## Fe3Sn2 [R-3m], at 3 GPa
mBEEF results
D(E) averaged from about 0.2 eV below to about 0.2 eV above E_F: 0.420 states/eV per atom
spin polarization near E_F: -1.12 %
maximum site-projected spin moment: 2.350 μB
observed: Fe3Sn2 (R-3m) at ambient pressure: ordered moment = 2.1 μB (single crystal, for Fe, 5 K, saturation magnetization per Fe)

## PbHgS2 [Amm2]
r²SCAN+rVV10+SOC results
D(E) averaged from about 0.2 eV below to about 0.2 eV above E_F: 0.358 states/eV per atom
average v_F: 3.501 10⁵ m/s